- tetragonal BaNiRuP2 (I-4m2): DFT-HSE06 calculated band gap 0.00 eV
- monoclinic Ag2CdSnSeS3 (Pc): DFT-r2SCAN net magnetic moment 0.00 μB/atom
- monoclinic ZrF4 (P21/c), Al_{Zr}, at the allowed chemical potentials that minimize its formation energy: r2SCAN with HSE06 band edges (remark: further charges may be stable) formation energy with Fermi level at valence band top (charge 0) 2.97 eV, formation energy with Fermi level at valence band top (charge -1) 5.38 eV
- orthorhombic Sr2CuGe3 (Fmmm): DFT-r2SCAN states at the Fermi level per eV per atom of its element (Sr 4d) 0.15, states at the Fermi level per eV per atom of its element (Cu 3d) 0.034, states at the Fermi level per eV per atom of its element (Ge 4s) 0.002, states at the Fermi level per eV per atom of its element (Ge 4p) 0.13
- tetragonal RbNaMg2As2 (P4mm): DFT-PBEsol mean electron effective mass 0.12 m_e
- rhombohedral SrIr3Si7 (R-3c): DFT-r2SCAN plasma frequency 2.18 eV, rms Fermi velocity 3.25 ×10⁵ m/s, resistivity times mean free path 36.6 ×10⁻¹⁶ Ω m², lowest plasma frequency 1.90 eV, highest plasma frequency 2.31 eV, resistivity times mean free path along best axis 31.4 ×10⁻¹⁶ Ω m²
- monoclinic Ho3Co2Ge4 (C2/m): DFT-r2SCAN net moment without 4f moments 0.00 μB per formula unit
- orthorhombic Sr28In11 (Imm2): DFT-r2SCAN density 3.83 g/cm³
- Ru4Al3B2 (P4/mmm), holes: HSE06 + SOC Seebeck coefficient at 900 K (doping 1e+18 per cm³) 2 μV/K, Seebeck coefficient at 900 K (doping 1e+19 per cm³) 2 μV/K, Seebeck coefficient at 900 K (doping 1e+20 per cm³) 2 μV/K, Seebeck coefficient at 900 K (doping 1e+21 per cm³) 3 μV/K
- Ca3AsBr3 (Pm-3m): DFT-r2SCAN density 3.478 g/cm³, mean distance to the nearest neighbour 2.961 Å, lattice constant a 5.921 Å, mean distance from the Ca site to its 6 nearest neighbours 2.961 Å; vs experiment: a = 5.91 Å
- C4H12Si (Pnma), at 2 GPa: HSE06+D3 calculated smallest direct gap 7.654 eV
- tetragonal Co6Ni4Pd3Cu11 (I4/mmm): DFT-r2SCAN formation energy -0.03 eV/atom